r2SCAN+U+rVV10 run on Fr2MnI6 (Fm-3m) finished: PDOS(E_F) of manganese 3d orbitals per eV per atom of Mn = 0.13, PDOS(E_F) of iodine 5p orbitals per eV per atom of I = 0.81
SevenNet-0 (machine-learned potential) run on Mg3Te2Se (Immm) finished: lowest optical-branch frequency at the BZ center (negative for an imaginary mode) = 66.75 cm^-1
r²SCAN run on monoclinic Au4Ca3P2 (C2/m) finished: ε_2^inter(0.5 eV) = 6.4, ε_2^inter(0.75 eV) = 4.0, ε_2^inter(1 eV) = 3.4, ε_2^inter(1.25 eV) = 3.5, ε_2^inter(1.5 eV) = 6.0, ε_2^inter(2 eV) = 19
r2SCAN+rVV10 run on Ti3Zn2N (P4132) finished: crystallographic density D_x = 6.08 g/cm³, signed distance to the hull of all other phases (positive above) = 48 meV atom⁻¹, cohesive energy (E_coh) = 4.69 eV atom⁻¹, total DOS at the Fermi energy = 0.74 per eV per atom
rev-vdW-DF2 run on monoclinic KSbP2Se6 (P21) finished: formation enthalpy = -0.4 eV atom⁻¹
r²SCAN run on rhombohedral Ag5Mg12Ba2 (R-3m) finished: volume-normalised absorption cross-section of a small spherical particle in water over 400–700 nm = 19 μm²/μm³, volume-normalised absorption cross-section of a small spherical particle in water over 700–1350 nm = 3.8 μm²/μm³
PET-OMat-S (machine-learned potential) run on monoclinic GaInLi2Se2Te2 (C2) finished: lowest optical-branch frequency at the BZ center (negative for an imaginary mode) = 55.10 cm^-1
r2SCAN+rVV10 with HSE06 band edges run on orthorhombic MoZnTeO6 (P21212), Ho_Te center, growth conditions giving the lowest defect formation energy finished: formation energy in the 0 charge state with the Fermi level at the valence band maximum = 2.54 eV, formation energy in the -1 charge state with the Fermi level at the valence band maximum = 3.91 eV
r2SCAN with spin–orbit coupling run on cubic AlBiBa2O6 (Fm-3m) (remark: The undoped crystal's own electrons and holes change the coefficient by 10 μV/K or more up to 10¹⁸ per cm³ at 300 K, up to 10²⁰ at 600 K and up to 10²⁰ at 900 K, and the second set's often at heavier doping and lower temperature too. Those values, of which some even have their sign reversed, hang on the gap, and on giving electrons and holes the same relaxation time. r2SCAN usually makes a gap too narrow. HSE06 gives these bands a gap of 1.24 eV) finished: S (undoped, τ ∝ 1/DOS, 300 K) = -430 uV/K, S (undoped, τ ∝ 1/DOS, 600 K) = -188 uV/K, S (undoped, τ ∝ 1/DOS, 900 K) = -123 uV/K
r2SCAN+U run on trigonal MoFe2Sr3O9 (P-3m1) finished: bulk elastic modulus = 160 GPa
r2SCAN+SOC run on TaPd (P4/nmm), Ti substituting for Pd, 1 in 16 (remark: doubtful: it includes the strain energy of another functional's geometry) finished: substitution energy = 1.3 eV
a Pourbaix diagram (r2SCAN+rVV10, with tabulated energies of ions and oxides) run on ScPO4·2H2O (P21/c), pH: 7 finished: Pourbaix decomposition energy at pH 7 and 1.23 V = 0.00 eV atom⁻¹, proportion of atoms other than O and H forming aqueous or gaseous species at 1.23 V and pH 7 = 0.00 %, Pilling–Bedworth ratio for the O-containing solids formed at pH 7 and 1.23 V = 0.0